First-principles data

[HSE06] Ga₄V₂Hf [I4/mmm], neutral Vac_Hf, pure-element reservoirs, 28-atom supercell (remark: doubtful: it includes the strain energy of another functional's geometry): E_f = 1.99 eV
[HSE06+D3(BJ)] GaZn₃InSe₆ [R3m]: average volume per atom = 23.0 Å3/atom
[HSE06] IrCuK₂H₆ [P-3m1], biaxial ε∥ = -0.5%, (0001) plane: average volume per atom = 14.1 Å3/atom
[r²SCAN+rVV10 with HSE06 band edges] 2D heterostructure BiI₃/PtSTe (remark: this method failed a lab check: barrier for holes): ΔEv (PtSTe relative to BiI₃) = 1.807 eV
[r²SCAN+rVV10] K₂NiC₂₅NPF₁₀ [P1]: average volume per atom = 12.7 Å3/atom
[HSE06] spinel Fe₂ZnO₄ [Fd-3m]: largest absolute integrated magnetization in any Fe atomic sphere = 4.06 μB, largest absolute integrated magnetization in any O atomic sphere = 0.29 μB; vs expt.: ordered moment 3 μB (single crystal, for Fe, 6 K, single-crystal neutron diffraction)
[r²SCAN] Ti₂MnSe₄ [C2/m], uud state: net magnetic moment μ = 0.13 μB per atom
[r²SCANh] Ti₄Sr₃RaO₁₂ [P4/mmm] (remark: without LO-TO splitting): highest-frequency Γ mode without LO–TO splitting = 796 cm⁻¹